formula; symmetry; theory; result; observed
Cu3 Ni2 O6 Rh1; C2/m, monoclinic; DFT-HSE06; "sizes of the largest moments within atomic spheres (Ni) 1.64 μB; sizes of the largest moments within atomic spheres (Rh) 0.53 μB; sizes of the largest moments within atomic spheres (Cu) 0.30 μB"; -
Fe1 H5 N1 O10 P3; C2/c, monoclinic; DFT-HSE06; sizes of the largest moments within atomic spheres (Fe) 4.13 μB; -
Ag1 Bi2 F8; C2/m, monoclinic; DFT-HSE06; sizes of the largest moments within atomic spheres (Ag) 0.62 μB; -
Sr2RhIr3Sb4; P-4m2; DFT-HSE06; "sizes of the largest moments within atomic spheres (Rh) 0.44 μB; sizes of the largest moments within atomic spheres (Ir) 0.27 μB"; -
MnSb2O6 (manganese antimonate); P-31m, trigonal; DFT-HSE06; sizes of the largest moments within atomic spheres (Mn) 4.38 μB; MnSb2O6 (P321): ordered moment 4.12 μB (for Mn, 6 K, neutron powder diffraction)
Cu2 F6 Ni1 Tl2; C2/m, monoclinic; DFT-HSE06; sizes of the largest moments within atomic spheres (Ni) 1.75 μB; -
LiNi2O4; Imma; DFT-HSE06; sizes of the largest moments within atomic spheres (Ni) 0.86 μB; -
MgCo5MnO12; P1; DFT-HSE06; "sizes of the largest moments within atomic spheres (Mn) 2.63 μB; sizes of the largest moments within atomic spheres (Co) 1.01 μB"; -
F12 Pb1 Rb2 Rh3; R-3m, rhombohedral; DFT-HSE06; sizes of the largest moments within atomic spheres (Rh) 0.26 μB; -
PbNi2F6; P-31m; DFT-HSE06; sizes of the largest moments within atomic spheres (Ni) 1.76 μB; -
RbTlNiBr6; P312; DFT-HSE06; sizes of the largest moments within atomic spheres (Ni) 1.66 μB; -
CrV2O4; I41/a; DFT-HSE06; "sizes of the largest moments within atomic spheres (Cr) 3.11 μB; sizes of the largest moments within atomic spheres (V) 1.58 μB"; -
Co1 O4 Pd1 Rb2; Amm2, orthorhombic; DFT-HSE06; "sizes of the largest moments within atomic spheres (Co) 2.12 μB; sizes of the largest moments within atomic spheres (O) 0.17 μB"; -
Ag1 O6 Se2 Sr1; C2/c, monoclinic; DFT-HSE06; "sizes of the largest moments within atomic spheres (Ag) 0.49 μB; sizes of the largest moments within atomic spheres (O) 0.11 μB"; -
Cl6 In1 Na1 U1; P-31c, trigonal; DFT-HSE06; sizes of the largest moments within atomic spheres (U) 1.88 μB; -
Cs1 F2 Fe1 H1 O4 P1; C222_1, orthorhombic; DFT-HSE06; sizes of the largest moments within atomic spheres (Fe) 4.09 μB; -
Ca1 Mn1 O8 S2; C2/m, monoclinic; DFT-HSE06; sizes of the largest moments within atomic spheres (Mn) 4.25 μB; -
As1 Fe1 O5 Zn1; P2_12_12_1, orthorhombic; DFT-HSE06; sizes of the largest moments within atomic spheres (Fe) 3.93 μB; -
Ca3CmTi4O12; Pm; DFT-HSE06; "sizes of the largest moments within atomic spheres (Cm) 6.43 μB; sizes of the largest moments within atomic spheres (Ti) 0.19 μB"; -
Sc2 Te1; Immm, orthorhombic; DFT-HSE06; sizes of the largest moments within atomic spheres (Sc) 0.32 μB; -
Fe1 O6 Rh1 Sr2; Fm-3m, cubic; DFT-HSE06; "sizes of the largest moments within atomic spheres (Fe) 3.96 μB; sizes of the largest moments within atomic spheres (Rh) 1.10 μB; sizes of the largest moments within atomic spheres (O) 0.23 μB"; -
FeSO3·3H2O; P21/c; DFT-HSE06; sizes of the largest moments within atomic spheres (Fe) 3.47 μB; -
F6 Fr2 Na1 Ru1; Fm-3m, cubic; DFT-HSE06; sizes of the largest moments within atomic spheres (Ru) 0.66 μB; -
Ba1 Cu4 O4; P4/nbm, tetragonal; DFT-HSE06; "sizes of the largest moments within atomic spheres (Cu) 0.44 μB; sizes of the largest moments within atomic spheres (O) 0.11 μB"; -
Ni4 O12 P3; I-42d, tetragonal; DFT-HSE06; sizes of the largest moments within atomic spheres (Ni) 1.72 μB; -
Cs2 F7 Ni2 Tl1; I4/mmm, tetragonal; DFT-HSE06; sizes of the largest moments within atomic spheres (Ni) 1.75 μB; -
Cl2 I4 Mo1 Tl2; P-1, triclinic; DFT-HSE06; "sizes of the largest moments within atomic spheres (Mo) 1.97 μB; sizes of the largest moments within atomic spheres (I) 0.25 μB"; -
Bi2FeTiO6; P21/c; DFT-HSE06; sizes of the largest moments within atomic spheres (Fe) 3.45 μB; -
Cs2CuFe3F12; P-1; DFT-HSE06; "sizes of the largest moments within atomic spheres (Fe) 4.10 μB; sizes of the largest moments within atomic spheres (Cu) 0.82 μB; sizes of the largest moments within atomic spheres (F) 0.12 μB"; -
Co3 O12 P3 Sr1; Imma, orthorhombic; DFT-HSE06; sizes of the largest moments within atomic spheres (Co) 3.13 μB; -
Mg(VO)2(PO4)2; C2/m; DFT-HSE06; "sizes of the largest moments within atomic spheres (V) 0.72 μB; sizes of the largest moments within atomic spheres (O) 0.10 μB"; -
melilite-type Ba2CuGe2O7; -; DFT-HSE06; sizes of the largest moments within atomic spheres (Cu) 0.76 μB; -